Calculated properties

When NaSr3CoO6 (space group R-3c) is calculated with r²SCAN+U, the electron effective mass for density of states calculations is 6.9 m_0, the effective conduction band density of states (300 K) is 4.5e+20 per cm³, the ΔE to next CB (same spin) is 0.00 eV, the hole effective mass mh* is 3.6 m_0, the density-of-states mass md* for holes is 7.0 m_0 and the effective valence band density of states (300 K) is 4.7e+20 per cm³.

When C18H20N2 (space group P21/c, No. 14) is calculated with r²SCAN+rVV10, the electron effective mass for density of states calculations is 5.6 m_0, the effective conduction band density of states (300 K) is 3.3e+20 per cm³, the energy separation between the two lowest conduction bands is 0.00 eV, the hole effective mass mh* is 4.7 m_0, the density-of-states mass md* for holes is 6.0 m_0 and the effective valence band density of states (300 K) is 3.7e+20 per cm³.

We ran r²SCAN on In2CrPuO8 (space group Cmmm, No. 65) and found that its electron effective mass for density of states calculations is 2.4 m_0, its effective conduction band density of states (300 K) is 9.3e+19 per cm³, its ΔE to next CB (same spin) is 0.12 eV, its energy separation to the opposite-spin conduction band minimum is 0.93 eV, its hole effective mass mh* is 2.7 m_0 and its density-of-states mass md* for holes is 1.8 m_0.

When Cs2NaGaCl6 (space group P-3m1, No. 164) is calculated with r²SCAN+rVV10, the electron effective mass for density of states calculations is 0.84 m_0, the effective conduction band density of states (300 K) is 1.9e+19 per cm³, the energy separation between the two lowest conduction bands is 2.82 eV, the hole effective mass mh* is 3.1 m_0, the density-of-states mass md* for holes is 3.0 m_0 and the effective valence band density of states (300 K) is 1.3e+20 per cm³.

We ran r²SCAN+rVV10 on C16H14N2O2S (space group P-1, No. 2) and found that its electron effective mass for density of states calculations is 8.3 m_0, its effective conduction band density of states (300 K) is 6e+20 per cm³, its energy separation between the two lowest conduction bands is 0.26 eV, its hole effective mass mh* is 13 m_0, its density-of-states mass md* for holes is 9.3 m_0 and its effective valence band density of states (300 K) is 7.1e+20 per cm³.

When LiPaPN (space group P4/nmm, No. 129) is calculated with r²SCAN, the electron effective mass for density of states calculations is 1.2 m_0, the effective conduction band density of states (300 K) is 3.4e+19 per cm³, the energy separation between the two lowest conduction bands is 0.21 eV, the hole effective mass mh* is 0.33 m_0, the density-of-states mass md* for holes is 0.62 m_0 and the effective valence band density of states (300 K) is 1.2e+19 per cm³.

We ran HSE06 + SOC on skutterudite cobalt triphosphide and found that its electron effective mass for density of states calculations is 0.73 m_0, its effective conduction band density of states (300 K) is 1.6e+19 per cm³, its hole effective mass mh* is 0.17 m_0, its density-of-states mass md* for holes is 0.17 m_0 and its effective valence band density of states (300 K) is 1.7e+18 per cm³. Experiment gives CoP3 (Im-3) a hole mass of 0.135 m_e (polycrystal, 97.5% dense, 295 K, Seebeck and Hall data).

When terbium iron garnet (space group Ia-3d, No. 230) is calculated with r²SCAN+U, the electron effective mass for density of states calculations is 0.68 m_0, the effective conduction band density of states (300 K) is 1.4e+19 per cm³, the ΔE to next CB (same spin) is 0.60 eV, the energy separation to the opposite-spin conduction band minimum is 0.64 eV, the hole effective mass mh* is 1.7 m_0 and the density-of-states mass md* for holes is 2.0 m_0.

When teschemacherite (NH4HCO3) is calculated with r²SCAN+rVV10, the electron effective mass for density of states calculations is 0.66 m_0, the effective conduction band density of states (300 K) is 1.3e+19 per cm³, the energy separation between the two lowest conduction bands is 0.44 eV, the hole effective mass mh* is 4.7 m_0, the density-of-states mass md* for holes is 12 m_0 and the effective valence band density of states (300 K) is 1.1e+21 per cm³.

We ran r²SCAN on CaInF3 (space group R3m, No. 160) and found that its electron effective mass for density of states calculations is 1.2 m_0, its effective conduction band density of states (300 K) is 3.2e+19 per cm³, its energy separation between the two lowest conduction bands is 2.33 eV, its hole effective mass mh* is 2.0 m_0, its density-of-states mass md* for holes is 4.5 m_0 and its effective valence band density of states (300 K) is 2.4e+20 per cm³.

We ran r²SCAN+rVV10 on Tl4Y3UTe8 (space group R-3m, No. 166) and found that its electron effective mass for density of states calculations is 2.2 m_0, its effective conduction band density of states (300 K) is 8.1e+19 per cm³, its ΔE to next CB (same spin) is 0.00 eV, its hole effective mass mh* is 16 m_0, its density-of-states mass md* for holes is 11 m_0 and its effective valence band density of states (300 K) is 8.8e+20 per cm³.

When BaP4O11 (space group P21/c, No. 14) is calculated with r²SCAN, the electron effective mass for density of states calculations is 0.60 m_0, the effective conduction band density of states (300 K) is 1.2e+19 per cm³, the energy separation between the two lowest conduction bands is 0.10 eV, the density-of-states mass md* for holes is 21 m_0, the effective valence band density of states (300 K) is 2.5e+21 per cm³ and the valence-band separation Ev1 − Ev2 is 0.00 eV.

We ran r²SCAN on Ca2InTaO6 (space group C2/m, No. 12) and found that its electron effective mass for density of states calculations is 0.64 m_0, its effective conduction band density of states (300 K) is 1.3e+19 per cm³, its energy separation between the two lowest conduction bands is 0.76 eV, its hole effective mass mh* is 2.7 m_0, its density-of-states mass md* for holes is 6.0 m_0 and its effective valence band density of states (300 K) is 3.7e+20 per cm³.

We ran r²SCAN+rVV10 on TlHg5Cl11 (space group C2/m) and found that its electron effective mass for density of states calculations is 0.71 m_0, its effective conduction band density of states (300 K) is 1.5e+19 per cm³, its energy separation between the two lowest conduction bands is 0.91 eV, its hole effective mass mh* is 1.1 m_0, its density-of-states mass md* for holes is 5.0 m_0 and its effective valence band density of states (300 K) is 2.8e+20 per cm³.

We ran r²SCAN on CaAl2S4 (space group Pnma) and found that its electron effective mass for density of states calculations is 1.5 m_0, its effective conduction band density of states (300 K) is 4.8e+19 per cm³, its energy separation between the two lowest conduction bands is 0.00 eV, its hole effective mass mh* is 0.95 m_0, its density-of-states mass md* for holes is 1.2 m_0 and its effective valence band density of states (300 K) is 3.5e+19 per cm³.

We ran r²SCAN on La3OsO7 (space group Cmcm, No. 63) and found that its electron effective mass for density of states calculations is 2.7 m_0, its effective conduction band density of states (300 K) is 1.1e+20 per cm³, its ΔE to next CB (same spin) is 0.00 eV, its hole effective mass mh* is 15 m_0, its density-of-states mass md* for holes is 12 m_0 and its effective valence band density of states (300 K) is 1.1e+21 per cm³.

We ran r²SCAN on NaB12CP (space group Ima2) and found that its electron effective mass for density of states calculations is 0.86 m_0, its effective conduction band density of states (300 K) is 2e+19 per cm³, its energy separation between the two lowest conduction bands is 0.58 eV, its hole effective mass mh* is 0.78 m_0, its density-of-states mass md* for holes is 0.79 m_0 and its effective valence band density of states (300 K) is 1.8e+19 per cm³.

We ran r²SCAN+rVV10 on Na2InNpCl8 (space group P-1, No. 2) and found that its electron effective mass for density of states calculations is 0.48 m_0, its effective conduction band density of states (300 K) is 8.4e+18 per cm³, its ΔE to next CB (same spin) is 0.61 eV, its energy separation to the opposite-spin conduction band minimum is 0.13 eV, its hole effective mass mh* is 38 m_0 and its density-of-states mass md* for holes is 10 m_0.

When Tl2CuHgCl6 (space group C2/m, No. 12) is calculated with r²SCAN+rVV10, the electron effective mass for density of states calculations is 6.9 m_0, the effective conduction band density of states (300 K) is 4.6e+20 per cm³, the ΔE to next CB (same spin) is 1.84 eV, the hole effective mass mh* is 8.1 m_0, the density-of-states mass md* for holes is 10 m_0 and the effective valence band density of states (300 K) is 8.3e+20 per cm³.

We ran r²SCAN+rVV10 on Rb2KAuO2 (space group Pnnm, No. 58) and found that its electron effective mass for density of states calculations is 1.7 m_0, its effective conduction band density of states (300 K) is 5.5e+19 per cm³, its energy separation between the two lowest conduction bands is 0.06 eV, its hole effective mass mh* is 15 m_0, its density-of-states mass md* for holes is 23 m_0 and its effective valence band density of states (300 K) is 2.8e+21 per cm³.

We ran r²SCAN+U on KCeTiO4 (space group P4/nmm, No. 129) and found that its electron effective mass for density of states calculations is 2.0 m_0, its effective conduction band density of states (300 K) is 7.3e+19 per cm³, its ΔE to next CB (same spin) is 0.00 eV, its energy separation to the opposite-spin conduction band minimum is 0.02 eV, its hole effective mass mh* is 5.5 m_0 and its density-of-states mass md* for holes is 3.2 m_0.

When Rb2Pb2Ti2O7 (space group P-3m1, No. 164) is calculated with r²SCAN, the electron effective mass for density of states calculations is 1.2 m_0, the effective conduction band density of states (300 K) is 3.1e+19 per cm³, the energy separation between the two lowest conduction bands is 0.62 eV, the hole effective mass mh* is 1.6 m_0, the density-of-states mass md* for holes is 1.4 m_0 and the effective valence band density of states (300 K) is 4.2e+19 per cm³.

When CaAg(SeO3)2 (space group C2/c, No. 15) is calculated with r²SCAN, the electron effective mass for density of states calculations is 12 m_0, the effective conduction band density of states (300 K) is 1e+21 per cm³, the ΔE to next CB (same spin) is 0.00 eV, the density-of-states mass md* for holes is 16 m_0, the effective valence band density of states (300 K) is 1.6e+21 per cm³ and the energy offset ΔE to the next same-spin valence band is 0.00 eV.

When Li2ZnBr4 (space group Pnma) is calculated with r²SCAN, the electron effective mass for density of states calculations is 0.45 m_0, the effective conduction band density of states (300 K) is 7.5e+18 per cm³, the energy separation between the two lowest conduction bands is 0.45 eV, the hole effective mass mh* is 2.7 m_0, the density-of-states mass md* for holes is 4.1 m_0 and the effective valence band density of states (300 K) is 2.1e+20 per cm³.